Ga2Al4O9 [P-3c1], electron carriers | HSE06+SOC | largest ratio of power factor to scattering time at 300 K: 2.5 ×10¹⁰ W/(m K² s) | largest ratio of power factor to scattering time at 600 K: 7.3 ×10¹⁰ W/(m K² s) | largest ratio of power factor to scattering time at 900 K: 13 ×10¹⁰ W/(m K² s)
SbSiTe3 [R-3] | strained cells' levels (r2SCAN, without spin-orbit coupling) | hole deformation potential Ξh: 3.2 eV
Mg2InUS6 [R3] | r2SCAN | E_hull: 66 meV atom⁻¹ | cohesive energy: 4.26 eV atom⁻¹ | density ρ: 4.48 g/cm3 | ΔHf (incl. SOC): -1.371 eV atom⁻¹
SrCu4As2 [P42/mnm] | r2SCAN | enthalpy of formation: -0.38 eV atom⁻¹
silicon [Pbam] | r2SCAN | E_hull: 75 meV atom⁻¹ | cohesive energy: 4.59 eV atom⁻¹ | density ρ: 2.23 g/cm3 [measured: Si (Fd-3m): cohesive energy 4.68 eV per atom (with the zero-point energy taken out); Si (diamond type, Fd-3m): density 2.33 g/cm³]
molybdenum oxytetrafluoride [P21/c] | r2SCAN+rVV10 | average Bader charge of Mo: 3.04 e | average Bader charge of O: -0.66 e | average Bader charge of F: -0.60 e
C2H4N2Te2 [P21/c] | r2SCAN+D3(BJ) | average electron effective mass: 1.05 m_0
magnetite (Fe3O4) [Fd-3m] | vdW-DF3-opt2 | spin magnetic moment of Fe: 3.35 μ_B [measured: ordered moment 3.82 μB (for Fe, A site, polarized neutron diffraction)]
WMoS3Te [Cm], sheet, 2 layers | rev-vdW-DF2 | energy of cleavage: 0.43 J m⁻²
Co2VSn [Fm-3m] | r2SCAN | dω/dP of the highest-frequency phonon: 2.3 cm-1/GPa | mode gamma of the highest-energy phonon: 1.91 | minimum phonon Gruneisen parameter with a low-frequency cutoff of 50 cm-1: 1.91 | incompressibility: 191 GPa
Ba3Mg2PuO9 [P-3m1] | r2SCAN | mean Ba Bader volume: 22.2 Å^3 | mean Mg Bader volume: 4.7 Å^3 | mean Pu Bader volume: 12.5 Å^3 | mean O Bader volume: 13.9 Å^3
In4NP3 [R3m], +1% biaxial strain in the (0001) plane | BLYP (remark: doubtful: the average over energy may be far from the value at the Fermi level itself, and can even change the other way) | D(E) averaged from about 0.2 eV below to about 0.2 eV above EF: 0.058 states/eV per atom
CaAg(CO3)2 [C2/c] | r2SCAN | principal EFG component Vzz at the Ag site: 8.48 ×10²¹ V/m² | Ag-site field-gradient asymmetry parameter: 0.13 | principal EFG component Vzz at the Ca site: -1.93 ×10²¹ V/m² | Ca-site field-gradient asymmetry parameter: 0.32 | magnitude of e²qQ/h at the Ca site: 1.90 MHz | max. NQR freq. (Ca): 0.403 MHz
CaZnCl4 [I41/a] | r2SCAN | average electron effective mass: 0.53 m_0
AgCrF6 [P-1] | r2SCAN+U+rVV10 | E_hull: 0.0 meV atom⁻¹ | density ρ: 4.59 g/cm3
ferrous metasilicate [C2/c] | r2SCAN+U | bulk modulus B0: 83 GPa [measured: bulk modulus 113 GPa (clinoferrosilite, C2/c, single crystal, isothermal, third-order Birch-Murnaghan fit, high-pressure phase extrapolated to zero pressure, high-pressure single-crystal XRD)]